First-principles data

Crystal; Symmetry; Case; Functional; Result; experimental value
strontium indium germanide SrIn2Ge; P21/m, #11; -; r²SCAN; "Sr-site Vzz 2.15 ×10²¹ V/m²; EFG asymmetry parameter η at the Sr site 0.06; modulus of the strontium nuclear quadrupole coupling e²Qq/h 15.9 MHz; highest nuclear quadrupole resonance frequency of strontium 2.64 MHz; Ge-site Vzz -2.19 ×10²¹ V/m²; EFG asymmetry parameter η at the Ge site 0.99"; -
β-PbO; Pbcm, #57; O_i; DD-RSH-CAM; "E(2+/0) - E_VBM 1.02 eV; E_CBM - E(2+/0) 2.36 eV; E(0/2−) - E_VBM 2.29 eV; E_CBM - E(0/2−) 1.09 eV"; -
intermetallic TiTa2Mo; P4/mmm, #123; -; PET-OMat-S (machine-learned potential); K0 166 GPa; -
fcc Ag; -; -; GGA-PBEsol; mean atomic volume 16.6 A^3/atom; volume 17.06 Å³/atom (diffraction)
Y4GeO8; Pnma, #62; (100)-oriented surface, terminated by 2 O, with Y and Ge beneath, from the bulk band edges; HSE; CBM depth below vacuum 1.63 eV; -
lanthanum tungsten boride LaWB4; Cmmm, #65; -; HSE; calculated band gap Eg 0.00 eV; -
strontium chromium fluoride Sr5Cr3F19; P1, #1; -; r²SCAN+U; magnetic moment per atom 0.00 μB per atom; -
CsSbS2; R3m, #160; -; GGA-PBEsol; electron effective mass 0.22 m₀; -